Calculated properties

Q: What does mBEEF give for tetragonal Pd₇Mn (I4/mmm)?
A: The magnetization M is 0.00 μ_B/atom.

Q: What does PBEsol, with HSE06's band energies give for AlN (F-43m)?
A: The ambipolar mobility μa is 50 cm²/Vs.

Task: estimate the DFT (r2SCAN) result for orthorhombic Cu₄Y₂LaGe₄ (Immm).
Answer: electric field gradient (EFG) Vzz at lanthanum nuclei 4.79 ×10²¹ V/m², asymmetry parameter of the electric field gradient at La 0.44, magnitude of the La quadrupole coupling constant 23.9 MHz, highest NQR transition frequency for La 5.01 MHz, electric field gradient (EFG) Vzz at yttrium nuclei 3.69 ×10²¹ V/m² and asymmetry parameter of the electric field gradient at Y 0.02

Task: estimate the r2SCAN+rVV10 result for monoclinic AlBa₃P₃ (P2₁/c).
Answer: electric field gradient (EFG) Vzz at aluminum nuclei 1.50 ×10²¹ V/m², asymmetry parameter of the electric field gradient at Al 0.32, magnitude of the Al quadrupole coupling constant 5.31 MHz and highest NQR transition frequency for Al 1.56 MHz

Task: estimate the DFT (r2SCAN) result for CaMg3Pt2 (C2/m).
Answer: ħω_p 3.53 eV, root mean square (RMS) electron velocity on the Fermi surface 5.04 ×10⁵ m/s, λ × ρ0 21.8 ×10⁻¹⁶ Ω m², smallest intraband plasma frequency 3.25 eV, ħω_p (max) 4.00 eV and resistivity–mean free path product along the best axis 17.9 ×10⁻¹⁶ Ω m²

Task: estimate the PBEsol+DMFT result for tetragonal FeZrC₂ (P4/nmm).
Answer: largest paramagnetic-state d-shell local moment at long times 0.213 Bohr magnetons, maximum equal-time d-shell moment 1.708 Bohr magnetons and quasiparticle mass renormalisation 1.300

Task: estimate the GFN1-xTB (tight binding) result for monoclinic ordered Si₀.₅Sn₀.₂₅Ge₀.₂₅ (Cc) (+2% strain applied along the [001] axis).
Answer: lowest optical-branch frequency at the BZ center (negative for an imaginary mode) 46.73 1/cm

Task: estimate the r2SCAN+rVV10 result for triclinic C₁₀H₇O₅W (P1̄).
Answer: O 2p PDOS per atom integrated over occupied states 4.4 and normalized first moment of the occupied O 2p projected density of states about the VBM -5.27 eV

Q: What does hybrid DFT (HSE06) give for a silver self-interstitial in orthorhombic Ag₂GeS₃ (Cmc2₁) (remark: further charges may be stable)?
A: The E(+1/−1) - E_VBM is 1.53 eV and the E_CBM - E(+1/−1) is 0.10 eV.

Q: What does r2SCAN+rVV10 give for NiN2Se2 (C2/m)?
A: The elastic tensor component C44 is 3.3 GPa, the elastic tensor component C55 is 4.6 GPa, the elastic tensor component C66 is 34.3 GPa, the elastic tensor component C15 is -0.6 GPa, the elastic tensor component C25 is 1.2 GPa and the elastic tensor component C35 is -1.0 GPa.

Q: What does hybrid DFT (HSE06) give for aluminum on the germanium site complexed with nitrogen on the oxygen site in α-quartz GeO₂?
A: The magnetic moment (q = +1) is 1 Bohr magnetons, the magnetic moment (q = 0) is 2 Bohr magnetons, the magnetic moment (q = -1) is 1 Bohr magnetons and the magnetic moment (q = -2) is 0 Bohr magnetons.

Task: estimate the r2SCAN+rVV10 result for FeTaTe2 (P21/c).
Answer: iron 3d density of states at the Fermi energy per eV per iron atom 0.19, tantalum 5d density of states at the Fermi energy per eV per tantalum atom 0.45, tellurium 5s density of states at the Fermi energy per eV per tellurium atom 0.003 and tellurium 5p density of states at the Fermi energy per eV per tellurium atom 0.083

Task: estimate the r2SCAN+rVV10 result for amorphous Nb₀.₅₁Ti₀.₄₉O₂.₂₅ (remark: a learned potential made the glass; this method failed its lab check; its conductivities tend to be low).
Answer: kAF (T = 300 K) 0.961 W m⁻¹ K⁻¹ and Dth at room temperature 0.406 mm²/s

Task: estimate the DFT (PBEsol) result for tetragonal SnTiSr₂O₆ (I4/m).
Answer: volume 12.5 Å3/atom

Task: estimate the DFT (r2SCAN) result for hexagonal Fe₆HfGe₆ (P6/mmm).
Answer: volume 13.8 Å3/atom
Experimentally, it has a volume of 13.47 Å³/atom (diffraction).

Q: What does DFT (r2SCAN) give for hexagonal InCr₄GeN₂ (P6̄m2)?
A: The volume is 12.8 Å3/atom.